{"compound": "KMoCl5", "space_group": "C2/c", "method": "r²SCAN+U+rVV10", "volume [Å³/atom]": 27.8}
{"compound": "NS", "space_group": "P2_1/c", "method": "r²SCAN+D3(BJ)", "volume [Å³/atom]": 16.7}
{"compound": "FrTiPo2", "space_group": "C2/c", "method": "r²SCAN+rVV10", "volume [Å³/atom]": 44.0}
{"compound": "AgScF4", "space_group": "P4/mmm", "method": "hybrid DFT (HSE06)", "volume [Å³/atom]": 12.9}
{"compound": "HfRu2P2", "space_group": "I4/mmm", "method": "hybrid DFT (HSE06)", "volume [Å³/atom]": 14.3}
{"compound": "L21 CuAuZn2", "measured": "volume = 14.38 Å³/atom (diffraction)", "method": "DFT (r2SCAN)", "volume [Å³/atom]": 14.2}
{"compound": "Y3In3TiS8", "space_group": "R-3m", "method": "r²SCAN+rVV10", "volume [Å³/atom]": 25.1}
{"compound": "W3SbSe5", "space_group": "Cm", "method": "r²SCAN+rVV10", "volume [Å³/atom]": 21.2}
{"compound": "Pd10Au2SeS", "space_group": "I4/mmm", "system": "uniaxial strain ∥ [001]: -1%", "method": "DFT (PBEsol)", "volume [Å³/atom]": 15.4}
{"compound": "Ba3Pd2Ga4", "space_group": "P-6m2", "method": "DFT (r2SCAN)", "volume [Å³/atom]": 28.0}
{"compound": "half-Heusler TiNiSb", "measured": "volume = 16.87 Å³/atom (diffraction)", "method": "r²SCAN+rVV10", "volume [Å³/atom]": 17.0}
{"compound": "La3NTe3", "space_group": "P21/c", "method": "r²SCAN+rVV10", "volume [Å³/atom]": 32.2}